crystal; symmetry; system; theory; remark; result
NaCrZr2F11; C2/m; -; r2SCAN+U; -; energy of formation -3.66 eV/atom
monticellite (CaMgSiO4); Pnma; ion: Mn2+, site: Ca; a hybrid's calculation of manganese's light (HSE06 ΔSCF on r2SCAN+U's structure, scaled to measurement); -; energy of Mn²⁺'s emission 2.282 eV
Cd3S3Se2TeZn3; #8; point defect V_Cd× (next to 1 S and 3 Se), periodic cell with 36 atoms; LDA; -; "computed widest gap near the Fermi level 0.904 eV; computed gap between filled and empty levels 0.000 eV"
Ag2MgSe4Sn; #82; holes; HSE06 + SOC; -; "Seebeck coefficient at 900 K (doping 1e+18 per cm³) 695 μV/K; Seebeck coefficient at 900 K (doping 1e+19 per cm³) 498 μV/K; Seebeck coefficient at 900 K (doping 1e+20 per cm³) 308 μV/K; Seebeck coefficient at 900 K (doping 1e+21 per cm³) 147 μV/K"
B12CaMg; #123; -; r2SCAN; -; "electron density of states mass 0.53 m_e; effective density of conduction states at 300 K 9.8e+18 per cm³; distance to the next conduction band 1.47 eV; hole mass 0.31 m_e; hole density of states mass 1.0 m_e; effective density of valence states at 300 K 2.7e+19 per cm³"
P2PbSi; #122; (101) slab; r2SCAN+rVV10; perhaps lowered by a distortion; surface energy 0.66 J/m2
LaIrAsF; P4/nmm; -; r2SCAN; -; "permittivity at 633 nm (ε1) 16; permittivity at 633 nm (ε2) 15"
B19 VPt; Pmma; +1.6% uniaxial strain along [010]; r2SCAN; -; lowest optical phonon at the zone centre (negative if imaginary) 67.51 cm⁻¹
CsNaS2Zn; #15; +1.5% uniaxial strain parallel to [100]; PBEsol; -; volume 25.8 Å³/atom
Ac5Np2O12; #1; -; r2SCAN+U; -; net moment 0.26 μB/atom
TlGe3TaO9; P-6c2; at 300 K; r2SCAN; -; "lattice thermal conductivity 0.92 W/(m K); isotopically pure lattice thermal conductivity 0.93 W/(m K); lattice thermal conductivity in 100 nm grains 0.90 W/(m K); lattice thermal diffusivity 0.47 mm²/s; isochoric heat capacity 1.96 MJ/(m³ K)"
F5HgKRb2; #71; -; r2SCAN; -; "field gradient Vzz (Rb) -5.99 ×10²¹ V/m²; field gradient's asymmetry (Rb) 0.02; quadrupole coupling size (Rb) 19.3 MHz; highest NQR line (Rb) 9.67 MHz; field gradient Vzz (K) 1.24 ×10²¹ V/m²; field gradient's asymmetry (K) 0.88"